First-principles data

With r2SCAN, we obtain for AlV12As3 (space group Pmmm, no. 47) a formation energy of -0.44 eV per atom.

Calculations on AuBe5-type ZrNi5 (space group F-43m) with RPA@PBEsol (remark: doubtful: it includes the strain energy of another functional's geometry) yield a formation energy of -0.30 eV per atom. Experimentally, it has a formation enthalpy of -210 kJ/mol.

With SCAN+rVV10, we obtain for MgCdZn5Se7 (space group R3m) (remark: doubtful: it includes the strain energy of another functional's geometry) a formation energy of -0.82 eV per atom.

Calculations on ScYSb2 (space group P-3m1, no. 164) with MACE-MPA-0 (machine-learned potential) yield a formation energy of -1.00 eV per atom.

With SevenNet-l3i5 (machine-learned potential), we obtain for V2MgTe4 (space group C2/m, no. 12) a formation energy of -0.47 eV per atom.

With r2SCAN, we obtain for Ir3Ru2Fe (space group P2_1/m, no. 11) a formation energy of -0.02 eV per atom.

Calculations on Co3V4Nb2C3 (space group C2/c, no. 15) with r2SCAN yield a formation energy of -0.39 eV per atom.

With MACE-MPA-0 (machine-learned potential), we obtain for HgMn2S2Te (space group Imm2, no. 44) (remark: not the ground state) a formation energy of -0.34 eV per atom.

Calculations on MnY2Mg3 (space group P4/mmm, no. 123) with r2SCAN (remark: doubtful: it relaxed to a cell whose proportions differ from the given one's by over 8%) yield a formation energy of -0.02 eV per atom.

Calculations on C16H16I2O14Zn2 (space group C2) with r²SCAN+rVV10 yield a formation energy of -0.68 eV per atom.

With r2SCAN, we obtain for Cu3Mg (space group P6_3/mmc, no. 194) a formation energy of -0.04 eV per atom.

With r²SCAN+rVV10, we obtain for chalcopyrite-type CuPN2 a formation energy of -0.33 eV per atom.

Calculations on Co2PtPdCu2 (space group P-4m2) with LDA (remark: doubtful: it includes the strain energy of another functional's geometry) yield a formation energy of 0.66 eV per atom.

With r2SCAN, we obtain for Al2Ag2Y (space group P4/nmm, no. 129) a formation energy of -0.34 eV per atom.

With r²SCAN+rVV10, we obtain for MgHgSe2 (space group R3m) a formation energy of -0.83 eV per atom.

With r2SCAN, we obtain for Mg7Ca2Ba3 (space group R-3m, no. 166) a formation energy of -0.05 eV per atom.

Calculations on Mo8PdCo7Sr16O48 (space group P-1, no. 2) with r²SCAN+U yield a formation energy of -2.47 eV per atom.

With PBEsol, we obtain for Hf2CoAu (space group P21/m) a formation energy of -0.47 eV per atom.

With PBEsol, we obtain for K3Cu3Th2S7 (space group Cmcm) a formation energy of -1.34 eV per atom.

With r2SCAN, we obtain for Gd2Si3O9 (space group P6_3/mcm, no. 193) a formation energy of -3.31 eV per atom.

Calculations on LiPt5Cu3 (space group P-31m) with r2SCAN yield a formation energy of -0.29 eV per atom.

Calculations on AuAg4O4 (space group I4/m, no. 87) with r2SCAN yield a formation energy of -0.13 eV per atom.

Calculations on AlCaSi (space group I4_1md, no. 109) with SevenNet-0 (machine-learned potential) yield a formation energy of -0.42 eV per atom.

Calculations on Re2CrCa2O12 (space group Pba2, no. 32) with r2SCAN yield a formation energy of -2.26 eV per atom.

Calculations on distrontium diborate (space group Immm, no. 71) with r2SCAN yield a formation energy of -2.94 eV per atom.

With r²SCAN+rVV10, we obtain for C3Sb5As (space group C2/m, no. 12) a formation energy of 0.01 eV per atom.

Calculations on Cs4MoS4 (space group P-43m) with AM05 yield a formation energy of -1.02 eV per atom.

Calculations on Ni2CuTe4 (space group Fd-3m, no. 227) with r2SCAN yield a formation energy of -0.19 eV per atom.

Calculations on TcLaSiN (space group P4/nmm, no. 129) with r2SCAN yield a formation energy of -1.07 eV per atom.

With r2SCAN, we obtain for TlTc(SO4)2 (space group R-3) a formation energy of -1.38 eV per atom.

With r²SCAN+U, we obtain for Sn2CoBa3O9 (space group P-3m1, no. 164) a formation energy of -2.26 eV per atom.

Calculations on ReNbNa2O6 (space group P2_1/c, no. 14) with r2SCAN yield a formation energy of -2.29 eV per atom.